orthorhombic HfGaN (Pma2) was studied in r2SCAN, where its magnetic moment per atom equals 0.0 Bohr magnetons per atom.
Within HSEsol, neutral antisite Sc on the Ir sublattice in tetragonal IrSc$_2$O$_6$ (P4$_2$/mnm) (36-site supercell) is found to have a density of states N(E) averaged over approximately E$_F$ ± 0.4 eV of 0.161 states/eV per atom.
Within r²SCAN with spin–orbit coupling, hole carriers in triclinic BaH$_2$SiP$_4$O$_{14}$ (P-1) (remark: The holes are so heavy that they may hop rather than move in bands, which the calculation assumes) is found to have a largest ratio of power factor to scattering time at 300 K of 9.4 ×10¹⁰ W/(m K² s) and a largest ratio of power factor to scattering time at 600 K of 9.6 ×10¹⁰ W/(m K² s).
Within r2SCAN, the (111) surface of AlNbO4 (P2/c) (ending in O over O and O) is found to have a Δz of surface O (positive away from the slab center) of -0.05 angstrom.
Within PBEsol, monoclinic yttrium pyrogermanate (Y$_2$Ge$_2$O$_7$) (P2$_1$/m) is found to have a mean electronic dielectric constant ε$_∞$ of 3.667 and a directionally averaged long-wavelength refractive index of 1.915. Experimentally, Y2Ge2O7 (P41212) has a refractive index of 1.84.
Within r2SCAN, monoclinic Ti$_3$O$_3$N$_2$ (Cm) (remark: signs depend on the cell's orientation) is found to have a piezo coefficient d31 of -0.2 pC/N, a piezo coefficient d32 of -0.2 pC/N, a piezo coefficient d33 of 3.6 pC/N and a piezo coefficient d35 of 0.6 pC/N.
Within r2SCAN, La3IrSn (Pnma) is found to have a bulk modulus K of 54 GPa.
Hole carriers in trigonal Ge$_3$Te$_2$Se (P-3m1) was studied in r²SCAN with spin–orbit coupling (remark: The undoped crystal's own electrons and holes change the coefficient by 10 μV/K or more up to 10¹⁸ per cm³ at 300 K, up to 10¹⁹ at 600 K and up to 10²⁰ at 900 K, and the second set's often at heavier doping and lower temperature too. Those values hang on the gap, and on giving electrons and holes the same relaxation time. r2SCAN usually makes a gap too narrow. HSE06 gives these bands a gap of 0.29 eV), where its peak τ-scaled power factor σS²/τ at 300 K under the constraint abs(S) ≥ 100 μV K⁻¹ equals 4.5 ×10¹⁰ W/(m K² s).
monoclinic CsAuNH$_3$ (C2/c) was studied in r2SCAN, where its B/G equals 2.43, its longitudinal elastic wave velocity (v$_l$) equals 2.05 km/s, its speed of sound (transverse waves) equals 1.06 km/s, its average elastic wave velocity v$_m$ equals 1.18 km/s, its T$_D$ equals 134 K and its minimum lattice thermal conductivity equals 0.34 W/m·K.
amorphous Ge25Ga16Se59 was studied in r²SCAN with HSE06's shift (remark: a learned potential made the glass), where its n (λ = 1550 nm) equals 2.739.
Within r²SCAN+U, monoclinic V$_2$CrO$_6$ (Pc) is found to have a magnetic Curie temperature of 94 K, a molecular-field ordering temperature of 180 K, a θ$_{CW}$ of 125 K, a spin-wave bandwidth of 114 meV, a spin-wave stiffness coefficient of 55 meV Å² and an A$_{ex}$ of 0.98 pJ/m.
Within HSE06, tetragonal MgRb$_2$H$_4$ (I4/mmm) is found to have a calculated smallest valence-to-conduction band gap at the same k-point of 4.633 eV, a Voigt–Reuss–Hill shear modulus of 14.95 GPa, a VRH Young's modulus of 35.81 GPa, a second-order elastic constant C$_{11}$ of 42.85 GPa, a second-order elastic constant C$_{12}$ of 13.22 GPa and a second-order elastic constant C$_{13}$ of 9.14 GPa.
Within r²SCAN+rVV10, monoclinic U$_2$CuBa$_3$S$_9$ (Cm) is found to have a depth of the opposite-spin VBM below the overall VBM of 0.03 eV and an absolute difference between majority- and minority-spin CBM energies of 0.77 eV.
hexagonal chromium diarsenide (CrAs$_2$) (P-6m2) was studied in PBEsol, where its bulk modulus K equals 111 GPa.
Within r2SCAN, tetragonal AlGa$_2$Ti$_2$ (P4/m) is found to have an absorptive part ε$_2$ of the interband dielectric function averaged from 800 to 2500 nm of 31.
Within r2SCAN, a (001)-oriented surface of monoclinic RhY$_2$Si$_2$ (C2/m) (top layer Y, then Si) is found to have an E$_{vac}$ − E$_F$ of 3.0 eV.
triclinic Co$_2$Ti$_3$VP$_6$O$_{24}$ (P1) was studied in HSE06, where its magnitude of the largest Co magnetic moment within atomic spheres equals 2.69 Bohr magnetons, its magnitude of the largest V magnetic moment within atomic spheres equals 1.51 Bohr magnetons and its magnitude of the largest Ti magnetic moment within atomic spheres equals 0.56 Bohr magnetons.
Ge on Al's site next to Hf on Al's site in alpha-Al2O3 (R-3c) was studied in HSE06, where its pair binding energy ((Ge$_{Al}$–Hf$_{Al}$)$^{2+}$ formed from Ge$_{Al}^{+}$ + Hf$_{Al}^{+}$, > 0 is attractive) equals -0.38 eV, its pair binding energy ((Ge$_{Al}$–Hf$_{Al}$)$^{0}$ formed from Ge$_{Al}^{-}$ + Hf$_{Al}^{+}$, > 0 is attractive) equals 1.41 eV, its pair binding energy ((Ge$_{Al}$–Hf$_{Al}$)$^{-}$ formed from Ge$_{Al}^{-}$ + Hf$_{Al}^{0}$, > 0 is attractive) equals 1.42 eV and its pair binding energy ((Ge$_{Al}$–Hf$_{Al}$)$^{2-}$ formed from Ge$_{Al}^{-}$ + Hf$_{Al}^{-}$, > 0 is attractive) equals 1.94 eV.
orthorhombic HfScCuSe$_4$ (Imma) was studied in HSE06, where its calculated smallest direct gap equals 0.58 eV, its calculated fundamental gap including spin–orbit effects equals 0.47 eV and its calculated minimum direct band gap with spin-orbit coupling equals 0.47 eV.
Within r²SCAN with HSE06 band edges, Hf-site vanadium in monoclinic HfKS$_2$F (P2$_1$/m) is found to have a zero-phonon line energy E$_{ZPL}$ for capture of a hole by the defect with charge -1 of 1.45 eV, a lattice reorganization energy λ (h⁺ capture, initial q = -1) of 0.64 eV, a mean energy of the phonons coupled to hole capture by a centre of charge -1 of 37 meV, a Huang–Rhys factor (lower bound) for hole capture in the -1 charge state of 17.1, a classical barrier ΔE$_b$ for non-radiative hole capture in the -1 charge state of 0.26 eV and a luminescence band maximum for radiative capture of a hole by the defect with charge -1 of 0.81 eV.
hexagonal CoHfP (P-6m2) was studied in HISS+SOC (remark: without LO-TO splitting), where its ω$_{max}$(Γ) equals 434 1/cm.
BaAg2O4 (I41/a) (at 600 K) was studied in r2SCAN, where its lattice heat conductivity equals 4.7 W/m·K, its k$_L$ (no isotope scattering) equals 4.7 W/m·K, its lattice thermal conductivity at a grain size of 100 nm equals 3.4 W/m·K, its phonon thermal diffusivity equals 1.8 mm²/s, its volumetric specific heat at constant volume equals 2.59 MJ/(m³ K) and its heat-capacity-weighted mean anharmonic linewidth relative to frequency (%) equals 3.5.
orthorhombic CuP$_4$N$_7$ (Pmn2$_1$) was studied in r2SCAN, where its bulk modulus K equals 137 GPa.
Within HSE06, MgPb3Sn2Se6 (P3m1) (+1.8% shear strain between [11-20] and [1-100]) is found to have a calculated smallest valence-to-conduction band gap at the same k-point of 0.384 eV.
Within HSE06, orthorhombic Au$_5$Nb (Cmmm) (uniaxial strain ε = -2.4% along [001]) is found to have a lowest zone-center optical phonon frequency (negative if imaginary) of 50.53 1/cm.
Within HSE06, clinopyroxene MgGeO3 (C2/c) is found to have a calculated smallest direct gap of 4.78 eV, a calculated fundamental gap including spin–orbit effects of 4.64 eV, a crystal density of 4.40 g/cm3 and a formation energy ΔE$_{cp}$ relative to the most competing phases of -15 meV/atom. Measurements on MgGeO3 (Pbca) find an optical gap of 5.68 eV (polycrystal, 295 K, diffuse reflectance). Measurements on MgGeO3 (ilmenite, R-3) find a density of 4.97 g/cm³.
Within r2SCAN, zinc-blende beryllium selenide is found to have a Be root mean square displacement (1D RMSD) at 0 K of 0.067 angstrom and a Se root mean square displacement (1D RMSD) at 0 K of 0.038 angstrom.
Within r²SCAN+DMFT at 600 K, Sr5Cu2O8 (I4/mmm) is found to have a share of the density of states projected onto magnetic ions at the poorer gap edge in dynamical mean-field theory (0 if there is no gap or a wide band sets it) of 0.00 %.
Within HSEsol, the (100) surface of Pd8Cu2In (C2/m) (13.2 Å film) (remark: doubtful: it includes the strain energy of another functional's geometry) is found to have a specific surface energy of 1.8 J/m^2.
Within PBEsol, rhombohedral Hg$_4$CdS$_4$Se (R3m) (remark: without LO-TO splitting) is found to have an ω$_{max}$(Γ) of 283 1/cm.
CuGa3P2Se2 (P-4m2) was studied in HSE06 with spin–orbit coupling, where its electrical conductivity per relaxation time σ/τ of the undoped material at 900 K equals 0.00048 ×10¹⁸ per Ω m s.
Antisite Mg on the Zn sublattice in monoclinic Zn$_7$MgO$_8$ (Cm) (Wyck. 2a, frac. coords. 0.58 0 0.67, most defect-favoring growth limit) was studied in r²SCAN with HSE06 band edges, where its defect formation energy at mid-gap equals 0.11 eV.